First-principles data

| Crystal | Symmetry | Case | Method | Remark | Result | experimental value |
|---|---|---|---|---|---|---|
| silicon oxide phosphate (Si5O(PO4)6) | R-3 | fluorine on the oxygen site, at (0.06, 0.21, 0.96), Wyckoff 18f | r²SCAN with HSE06 band edges | - | ε(+/−) − Ev 4.83 eV; Ec − ε(+/−) 3.01 eV | - |
| YCu2Zn4 | I4/mmm | - | r2SCAN | - | real part ε1 of the complex permittivity for 633 nm light -4.0; imaginary part of the dielectric constant at a wavelength of 633 nm 19 | - |
| LaFe2AsN | Cmcm | (100) surface, ending in LaFe2AsN over LaFe2AsN | r2SCAN | - | work function Φ 3.4 eV | - |
| ThNi2Si2 | I4/mmm | - | r2SCAN | - | free-carrier plasma energy without interband screening 4.76 eV; minimum principal-axis bare plasma energy ħω_p,min 4.25 eV; lowest-energy plasmon 16.43 eV; fraction of incident sunlight absorbed by an opaque specimen 48 %; visible light transmittance of a 10 nm film 27 %; bandwidth of hyperbolic dispersion 0.00 eV | - |
| Cs4H2IBr | P2/m | - | r²SCAN+rVV10 | - | E_form -1.1 eV atom⁻¹ | - |
| V12Rh3Ir | Pmmm | - | r2SCAN | - | imaginary part of the interband dielectric function at 3 eV 17; imaginary part of the interband dielectric function at 5 eV 9.9 | - |
| MnNb2O6 | C2/m | - | r²SCAN+U shifted to the HSE06 gap | - | refractive index n (λ → ∞) 2.12; ε_inf 4.50; refractive index n (λ = 589 nm) 2.18; Δn (long-wavelength limit) 0.188; double refraction for 589 nm light 0.209; νd 26 | - |
| bismuth copper oxytelluride (BiCuOTe) | P4/nmm | (102)-oriented surface, top layer CuO, then Te | r2SCAN | - | work function Φ 4.0 eV | - |
| ScAlCO | P6_3mc | - | r2SCAN | - | mass per unit volume 3.58 g/cm³; energy above the convex hull of competing phases -36 meV atom⁻¹; cohesive energy of the solid 6.45 eV atom⁻¹ | - |
| Y4InAl | P-6m2 | with the lattice vectors of Sc4InAl | PBEsol | - | lowest zone-centre optic mode frequency (negative when imaginary) 62.87 cm⁻¹ | - |
| double perovskite Ba2ScTaO6 | Fm-3m | - | r2SCAN | - | shear modulus 103 GPa; E 255 GPa | - |
| ZnBe2Se3 | Cc | beryllium vacancy, Wyckoff site 4a, (x, y, z) = (0.0, 0.25, 0.5), atomic chemical potentials minimizing the defect formation energy | r²SCAN with HSE06 band edges | - | formation energy (EF = Eg/2) 0.33 eV | - |
| SrScAs | P4/nmm | - | HSE06 | - | D(E) averaged from about 0.2 eV below to about 0.2 eV above EF 0.489 states/eV per atom | - |
| Ba2YTaO6 | Fm-3m | - | PBE0 | - | ε_inf 4.03 | - |
| SrPdNiZn | R3m | - | MACE-MPA-0 (machine-learned potential) | - | elastic tensor component C44 7.15 GPa; Poisson's ratio νH in the Hill approximation 0.352 | - |
| IrPd5Ni6 | Pmm2 | - | PBEsol | - | magnetization M 0.5 μB per atom | - |
| Nb4NiGa | P4/mcc | - | r2SCAN | - | product of resistivity and electron mean free path along the least favourable axis 23.8 ×10⁻¹⁶ Ω m² | - |
| Ta2GaC | R3m | - | r2SCAN | - | imaginary part of the interband dielectric function at 0.5 eV 15; imaginary part of the interband dielectric function at 0.75 eV 16; imaginary part of the interband dielectric function at 1 eV 17; imaginary part of the interband dielectric function at 1.25 eV 17; imaginary part of the interband dielectric function at 1.5 eV 23; imaginary part of the interband dielectric function at 2 eV 18 | - |
| CuInGeSe4 | I-4 | - | HSE06 | - | ε_inf 7.37; refraction index 2.72; linear birefringence 0.045; reflectivity below the band gap 0.213; αe 28.5 Å³ per formula unit | - |
| cobalt pyroborate (Co2B2O5) | P-1 | (10-1)-oriented surface, top layer O, then CoB, from the bulk band edges | r²SCAN+U | - | VBM depth below vacuum 6.1 eV | - |
| tungsten(III) oxide (W2O3) | R-3c | - | r2SCAN | - | mass per unit volume 13.06 g/cm³; energy above the convex hull of competing phases 222 meV atom⁻¹; cohesive energy of the solid 6.56 eV atom⁻¹; DOS(EF) 0.08 per eV per atom | - |
| La2In3Al | Fmmm | - | r2SCAN | - | plasma frequency 3.66 eV; Fermi-surface rms average of vF 5.34 ×10⁵ m/s; ρ0 × λ 20.8 ×10⁻¹⁶ Ω m²; minimum plasma frequency 3.29 eV; maximum plasma energy ħω_p 4.19 eV; product of bulk resistivity and mean free path (ρ0λ) along the optimal axis 15.6 ×10⁻¹⁶ Ω m² | - |
| YAlS3(100) surface | Pnma | top layer 2 S, then Y | r2SCAN | - | E_surf 0.7 J m⁻² | - |
| IrNiO4 | - | (010) film, approximately 12 Å in thickness, {110}-oriented with respect to the parent tetragonal axes | HSE06 | doubtful | work function Φ 7.0 eV | - |
| 2H-tungsten disulfide | - | -4.5% [1-100] uniaxial strain | r²SCAN+D3(BJ) | - | cell length a 3.072 Å; c 12.47 Å; mass per unit volume 7.859 g/cm³; mean nearest-neighbour distance 2.370 Å; shortest W–X distance (X in the first shell) 2.370 Å; first-shell W bond distance (max.) 2.407 Å | unstrained WS2 (P63/mmc): density 7.73 g/cm³; unstrained WS2 (hexagonal 2H, P63/mmc): a = 3.153, c = 12.343 Å (powder, 300 K, X-ray PDF refinement) |
| YCu2O4(211) surface | I4_1/a | top layer Cu, then O | r2SCAN | - | work function Φ 5.0 eV | - |
| LaYIr2Zn | Pmmm | 1/1 superlattice | r2SCAN | - | D(E) averaged from about 0.4 eV below to about 0.4 eV above EF 0.551 states/eV per atom | - |
| SbAsV2O8 | P2 | - | PBEsol | - | V/N 16 Å³ per atom | - |
| NaPuO(AsO4) | C2/c | - | r2SCAN | - | E_form -2.3 eV atom⁻¹ | - |
| WRu3 | P-6m2 | - | r2SCAN | - | r.m.s. amplitude of thermal vibration of W along the c-axis at T = 298 K 0.060 Å; rms thermal displacement of W atoms normal to the c axis at 298 K 0.060 Å; r.m.s. amplitude of thermal vibration of Ru along the c-axis at T = 298 K 0.057 Å; rms thermal displacement of Ru atoms normal to the c axis at 298 K 0.054 Å | - |
| Ga4As2BiP | I-4 | ε_biax = +0.8% in the (110) plane | AM05 | - | V/N 25 Å³ per atom | - |
| LiGaW2O8 | P2/c | Tb on Li's site | r²SCAN with HSE06 band edges | - | ZPL position for hole capture by a center of charge +1 3.59 eV; relaxation energy E_rel (hole capture, initial charge +1) 0.86 eV; mean phonon energy of the q → q + 1 hole-capture transition with q = +1 81 meV; lower bound to the Huang-Rhys S factor for hole capture at a centre in charge state +1 10.5; classical barrier for nonradiative hole capture in charge state +1 2.18 eV; luminescence band maximum for radiative capture of a hole by the defect with charge +1 2.73 eV | - |